{"compound": "PRh5Zr", "space_group": "P4/mmm", "method": "r2SCAN meta-GGA", "partial DOS of Zr 4d states at EF per eV and Zr atom": 0.19, "partial DOS of Rh 4d states at EF per eV and Rh atom": 0.60, "partial DOS of P 3p states at EF per eV and P atom": 0.10}
{"compound": "ordered Cs0.25Na0.75Li3GeO4", "space_group": "I4/m", "method": "r2SCAN meta-GGA", "Bader volume averaged over Cs sites [Å3]": 28.6, "Bader volume averaged over Na sites [Å3]": 8.7, "Bader volume averaged over Li sites [Å3]": 3.1, "Bader volume averaged over Ge sites [Å3]": 8.1, "Bader volume averaged over O sites [Å3]": 17.4}
{"compound": "Ag2La3Pd4", "space_group": "C2/m", "method": "r2SCAN meta-GGA", "g(EF) [per eV per atom]": 0.43}
{"compound": "ZrSeS", "space_group": "P63mc", "method": "r2SCAN+rVV10", "stiffness matrix element C11 [GPa]": 127, "stiffness matrix element C12 [GPa]": 27.4, "stiffness matrix element C13 [GPa]": 8.9, "stiffness matrix element C33 [GPa]": 35.1, "stiffness matrix element C44 [GPa]": 6.9}
{"compound": "interface between Be(0001) and YF3(010)", "method": "r2SCAN+rVV10", "interface spacing [Å]": 2.21}
{"compound": "IrSF", "space_group": "P3m1", "method": "PBEsol+D3(BJ)-ATM+SOC", "minimum optical phonon frequency ω_min at the Γ point (imaginary modes negative) [1/cm]": 232.2}
{"compound": "AlGa2Sb3", "space_group": "I-4m2", "method": "r2SCAN and r2SCAN+rVV10", "ordinary refractive index": 3.629, "refractive index for light polarized along the c axis": 3.622}
{"compound": "C16H10HgN4O2", "space_group": "P-1", "system": "at 1 GPa", "method": "rVV10", "atomic volume [Å³ per atom]": 9.8, "experiment": "C16H10HgN4O2 (P-1) at ambient pressure: volume = 10.44 Å³/atom (85 K, diffraction)"}
{"compound": "ZrB2/SiGe(110) stack", "method": "r2SCAN meta-GGA", "specific interface energy γi [J m-2]": 1.36}
{"compound": "P-62m TaN(11-20) on P4/mbm V3B2(100)", "method": "r2SCAN+rVV10", "minimum interfacial distance [Å]": 1.68}
{"compound": "AlCuNiTi", "space_group": "F-43m", "system": "(001) plane strained biaxially by +1%", "method": "MACE-MPA-0 (machine-learned potential)", "remark": "without LO-TO splitting", "maximum zone-center phonon frequency (no LO-TO splitting) [1/cm]": 287}
{"compound": "C4H4F3LiO6S", "space_group": "P21/c", "method": "r2SCAN+rVV10", "stiffness matrix element C46 [GPa]": -2.5}